Computed values

* CuPSe3 (P-31m): r2SCAN meta-GGA V/N 23.0 Å3/atom
* φ-AgIn₂: DFT (PBE) V/N 23.6 Å3/atom; vs lab value: volume 22.17 Å³/atom (diffraction)
* LiCu₃HfSe₄ (P4̄3m, #215): HSE06 hybrid DFT V/N 22.2 Å3/atom
* CsCl-type ruthenium aluminide, +1.6% [110] uniaxial strain: DFT (PBEsol) V/N 13.3 Å3/atom; vs lab value: unstrained RuAl (Pm-3m): volume 13.39 Å³/atom (diffraction)
* β-mercuric chromate: r²SCAN+rVV10 V/N 14.6 Å3/atom
* cubic magnesium silicide, -2.25% [110] uniaxial strain: r2SCAN meta-GGA V/N 20.8 Å3/atom; vs lab value: unstrained Mg2Si (Fm-3m): volume 21.34 Å³/atom (diffraction)
* silver(I) sulfide (P2₁/m, #11): PBE+D3 (remark: doubtful: it relaxed to a cell whose proportions differ from the given one's by over 8%) V/N 19.0 Å3/atom; vs lab value: Ag2S (P21/c): volume 18.90 Å³/atom (diffraction)
* Sr₂Ni₅Si₃ (P2₁/m, #11): r²SCAN+rVV10 V/N 16.9 Å3/atom
* orthorhombic Cu₂MnGeSe₄: r2SCAN meta-GGA V/N 22.3 Å3/atom
* NaPdH2 (R-3m): r2SCAN meta-GGA V/N 10.2 Å3/atom
* GdPt₂In (P6₃/mmc, #194): r2SCAN meta-GGA V/N 20.5 Å3/atom
* L12 YIn₃, (001)-plane biaxial strain: -3%: r2SCAN meta-GGA V/N 23.7 Å3/atom; vs lab value: unstrained YIn3 (Pm-3m): volume 24.33 Å³/atom (diffraction)
* FePI (Pmn21), -2% uniaxial strain along [010]: revPBE V/N 18.9 Å3/atom
* vanadyl arsenate (P4/n, #85): r²SCAN+U V/N 12.0 Å3/atom; vs lab value: VO(AsO4) (P21/c): volume 11.92 Å³/atom (298 K, diffraction)
* Tl₂Sb (P6̄2m, #189): r2SCAN meta-GGA V/N 31.9 Å3/atom
* Tl2Sn2S5 (C2/c): DFT (PBE) V/N 30.7 Å3/atom; vs lab value: volume 25.97 Å³/atom (diffraction)